Task: estimate the r2SCAN meta-GGA result for Co3Sn2S2 (R-3m) (remark: the magnetic order is undecided).
Answer: max. atomic moment 0.44 μ_B, net magnetization 0.11 T, modulus of the electron spin polarization P(EF) 100 % and magnetic energy difference ΔE = E_other − EFM (lowest-energy other order) 4 meV per magnetic atom
Measurements on it find an ordered moment of 0.32 μB (rhombohedral shandite-type, kagome Co layers, single crystal, for Co, 2 K, bulk magnetization) and a saturation moment per atom of 0.12 μB (shandite, single crystal, 5 K, VSM hysteresis loop with fit).

Task: estimate the r2SCAN meta-GGA result for Fe2Pt (I4/mmm).
Answer: bulk modulus K 195 GPa

Q: What does r2SCAN meta-GGA give for CaMnHf2N4 (Cmcm)?
A: The modulus of the Mn atomic spin moment with SO coupling is 3.10 μ_B.

Q: What does DFT (PBEsol) give for CuGe (P63/mmc)?
A: The calculated E_gap is 0.00 eV.

Task: estimate the r2SCAN meta-GGA result for ZrNbAg (P4/nmm).
Answer: interband ε2 averaged over 800–2500 nm 31

Task: estimate the HSE06 hybrid DFT result for Ge on the Hg site in Ag4HgGe2S7 (Cc) (remark: further charges may be stable).
Answer: transition level (2+/0) above Ev 0.66 eV and transition level (2+/0) below Ec 0.96 eV

Q: What does DFT (PBEsol) give for Zr3C2Si (P63/mmc)?
A: The min. optical phonon freq. at Γ (imag. as negative) is 66.82 1/cm, the phonon-induced electrical resistivity parallel to the basal plane at 300 K is 20.80 uOhm cm, the phonon-limited resistivity along the c axis at 300 K is 24.78 uOhm cm, the electron-phonon mass enhancement parameter λ is 0.397 and the electron mean free path (EMFP) at 300 K is 8.290 nm.

Q: What does r2SCAN meta-GGA give for PdTe2 (P-3m1) (-3% biaxial strain in the (10-10) plane) (remark: doubtful)?
A: The ΔE vs. the undeformed cell is 11.93 meV atom⁻¹.

Task: estimate the r2SCAN meta-GGA result for Na6O(PO4)I (F-43m).
Answer: avg. Bader vol. (Na) 9.3 Å³, avg. Bader vol. (P) 2.9 Å³, avg. Bader vol. (O) 19.6 Å³ and avg. Bader vol. (I) 52.9 Å³

Task: estimate the r2SCAN meta-GGA result for a neutral O monovacancy in Ca2TiO4 (Pnma) (8d site (0.16, 0.54, 0.28), O-rich conditions).
Answer: unrelaxed defect formation energy 6.73 eV and change in total magnetic moment 0.0 μ_B

Q: What does LAK give for Sr2SbTaO6 (R-3) (at 6 GPa)?
A: The volume per atom is 14.1 Å^3/atom.

Task: estimate the r2SCAN meta-GGA result for SrZn6Ga4 (P-6m2).
Answer: absorption cross section per particle volume (C_abs/V) for a small sphere immersed in water, 400 to 700 nm 7.9 μm²/μm³ and absorption cross section per particle volume (C_abs/V) for a small sphere immersed in water, 700 to 1350 nm 2.2 μm²/μm³